Simulation summary

ordered Ba₀.₅Ca₀.₅O [Pnma, No. 62], barium interstitial (Baᵢ) by r2SCAN with HSE06 band edges -> number of unpaired electrons (q = +2) 0.00, number of unpaired electrons (q = +1) 1, number of unpaired electrons (q = 0) 2
F4 Sn1 [I4₁/amd, No. 141] by r2SCAN meta-GGA -> Fröhlich α (electrons) 3.21, Eb (electron polaron) 166 meV, electron polaron effective mass 0.95 m0, αh 8.64, average energy of the polar longitudinal-optic modes 49 meV
a-Zr₂Al₂O₇, substitutional niobium on the aluminum site (NbAl) by HSE06 hybrid DFT (remark: this method missed its lab check; a learned potential made the glass) -> spread (1σ) across sites of the vertical defect level above Ev for charge +2 to +1 0.29 eV, spread (1σ) across sites of the vertical defect level above Ev for charge +1 to +2 0.29 eV, spread (1σ) across sites of the vertical defect level above Ev for charge +1 to 0 0.16 eV, spread (1σ) across sites of the vertical defect level above Ev for charge 0 to +1 0.29 eV, spread (1σ) across sites of the vertical defect level above Ev for charge -1 to 0 0.30 eV
Cl8 Cu2 Na1 U1 [P-1, No. 2] by HSE06 hybrid DFT -> maximum absolute site-projected moment within U spheres 1.86 Bohr magnetons, maximum absolute site-projected moment within Cu spheres 0.37 Bohr magnetons
Rb3Y2SbTe6 [C2/m] by r2SCAN+rVV10 -> per-atom electron population of the occupied Te(5s) states 1.8, centre of gravity of the occupied Te 5s states with respect to the top of the valence band -10.11 eV, per-atom electron population of the occupied Te(5p) states 4.8, centre of gravity of the occupied Te 5p states with respect to the top of the valence band -1.55 eV
B1 Fe1 H1 K1 O9 P2 [P-1, No. 2] by r2SCAN+U -> per-atom electron population of the occupied K(3p) states 6.0, centre of gravity of the occupied K 3p states with respect to the top of the valence band -10.78 eV, per-atom electron population of the occupied Fe(3d) states 5.6, centre of gravity of the occupied Fe 3d states with respect to the top of the valence band -5.59 eV, per-atom electron population of the occupied H(1s) states 0.3, centre of gravity of the occupied H 1s states with respect to the top of the valence band -6.62 eV
Ni₂SiO₄ spinel, -1% uniaxial strain along [111] by mBJ -> hole effective mass mh* harmonically averaged over directions 1.616 m0, max. atomic spin moment ms 1.780 Bohr magnetons; vs measured: unstrained Ni2SiO4 (Pnma): ordered moment 2.03 μB (for Ni, 2 K, neutron powder diffraction)
Ca1 Mg1 S1 Se1 [R3m, No. 160] by HSE06 hybrid DFT -> calculated bandgap 3.47 eV
Ga3 Ru4 Sc1 [Im-3m, No. 229], (211) surface plane by r2SCAN meta-GGA -> surface energy γ 2.15 J/m2
PtF5 [P21/c] by r2SCAN+rVV10 -> density of states at the Fermi level with spin-orbit coupling 0.37 per eV per atom, atomisation energy per atom including spin-orbit effects 3.04 eV atom⁻¹
B1 Ni1 [I4₁/amd, No. 141] by WC (remark: doubtful: it includes the strain energy of another functional's geometry) -> heat of formation -0.28 eV atom⁻¹; vs measured: B1 Ni1 (Cmcm): formation enthalpy -46 kJ/mol, or -0.2384 eV/atom (quoted from thermochemical reference data)
Al1 Nb2 Ru6 Ti3 [C2/m, No. 12] by r2SCAN meta-GGA -> heat of formation -0.70 eV atom⁻¹
Au1 Nb1 Rh1 [I4mm, No. 107] by r2SCAN meta-GGA -> C11 254 GPa, C12 239 GPa, C13 148 GPa, C33 309 GPa, C44 66.9 GPa, C66 130 GPa
RbCa(CO3)F [P-62m] by r2SCAN meta-GGA -> per-axis rms displacement of Rb atoms from equilibrium at 0 K 0.052 Å, per-axis rms displacement of Ca atoms from equilibrium at 0 K 0.047 Å, per-axis rms displacement of C atoms from equilibrium at 0 K 0.056 Å, per-axis rms displacement of O atoms from equilibrium at 0 K 0.073 Å, per-axis rms displacement of F atoms from equilibrium at 0 K 0.082 Å
Ca1 Fe1 N4 Zr2 [Cmcm, No. 63] by r2SCAN meta-GGA -> zz component of the Zr electric-field-gradient tensor in its principal axis system 2.12 ×10²¹ V/m², asymmetry parameter η of the Zr EFG tensor 0.44, unsigned quadrupole coupling constant (QCC) of Zr 9.04 MHz, highest ν_NQR(Zr) 2.62 MHz
Ta1 Te2 [R3m, No. 160], at 6 GPa by vdW-DF-C09 -> near-Fermi-level density of states (DOS, window half-width ≈ 0.2 eV) 0.848 states/eV per atom, average band velocity magnitude at EF 2.749 10⁵ m/s, GH 42.35 GPa, VRH Young's modulus 107.8 GPa, C11 143.0 GPa, C12 51.38 GPa
ordered BeSe₀.₅S₀.₅ [I-42d, No. 122] by r2SCAN meta-GGA -> C11 149 GPa, C12 57.4 GPa, C13 57.8 GPa, C33 149 GPa, C44 78.7 GPa, C66 78.3 GPa
Mn1 S2 Se2 W1 [P-3m1, No. 164] by HSE06 hybrid DFT -> net magnetization 0.53 Bohr magnetons per atom
Br3 Cl1 Cs2 Mg1 [Immm, No. 71] by r2SCAN+rVV10 -> mean Bader charge on cesium atoms 0.85 e, mean Bader charge on magnesium atoms 1.73 e, mean Bader charge on bromine atoms -0.84 e, mean Bader charge on chlorine atoms -0.89 e
Al1 Cu1 Se1 Te1 [Cc, No. 9] by PBEsol, with HSE06's band energies -> acoustic-phonon share of the inverse hole mobility 1/μh (nearest 5%) 5 %, momentum scattering time of holes 77 fs, hole mobility along the highest-mobility axis (full matrix elements) 350 cm²/Vs, abs(S) at nh = 10¹⁸ cm⁻³ (same model) 380 μV/K, density of states effective mass m*d of holes from HSE06 bands 0.53 m0, weighted hole mobility μw,h 87 cm²/Vs
MgHgZn2S4 [R3m], -2.4% biaxial strain in the (0001) plane by DFT (PBEsol) (remark: without LO-TO splitting) -> top zone-centre optical mode 391 cm⁻¹
4H-AlN [P6₃mc, No. 186], substitutional titanium on the aluminum site (TiAl), site 2a at 0 0 0 by DD-RSH-CAM -> transition level ε(+1/0) measured from the VBM 4.01 eV, transition level ε(+1/0) measured down from the CBM 2.31 eV, transition level ε(0/-1) measured from the VBM 6.00 eV, transition level ε(0/-1) measured down from the CBM 0.33 eV
Ir1 Pd1 Si2 [Pmc2₁, No. 26] by r2SCAN meta-GGA (remark: metallic, and in good metals electrons carry most of the heat) -> κe (Wiedemann–Franz, 300 K) 20 W m-1 K-1, bulk-to-shear modulus ratio 2.12, P-wave velocity VP 5.58 km s⁻¹, speed of sound (transverse waves) 3.00 km s⁻¹, average elastic wave velocity vm 3.35 km s⁻¹, characteristic Debye temperature Θ 409 K, theoretical minimum κL 1.1 W m-1 K-1
Br2 Ca1 Hg1 [R-3m, No. 166], (11-20) surface plane, 18.7 Å film by MS-PBEl (remark: doubtful: the cells may differ in a second way, such as a distortion that only some of them made, so their differences needn't come from the stated change) -> calculated minimum vertical band gap 1.903 eV